Mg2Al2Se3S2 in P-3m1 by r²SCAN+rVV10 shifted to the HSE06 gap => calculated blueshift of the absorption onset from the bandgap 1.07 eV, E_onset (direct absorption, α = 10/μm) 4.47 eV, direct contribution to the absorption coefficient at 589 nm 0.00 per μm, photovoltaic efficiency limit of a 0.5 μm film from direct optical transitions 3.9 %
α-cristobalite SiO2 by DFT-r2SCAN => bulk/shear modulus ratio 0.35, longitudinal speed of sound 5.56 km s⁻¹, S-wave velocity VS 4.28 km s⁻¹, average speed of sound 4.58 km s⁻¹, Debye temperature θD 561 K, theoretical minimum κL 1.3 W m⁻¹ K⁻¹ [expt.: Debye temperature = 475 K (α-cristobalite, calorimetric, low-temperature limit, approximate); SiO2 (C2/c): mean speed of sound = 5.042 km/s (measured elastic constants); SiO2 (amorphous, fused quartz): longitudinal speed of sound = 5.96 km/s; SiO2 (amorphous, vitreous silica): transverse speed of sound = 3750 m/s (ultrasonics)]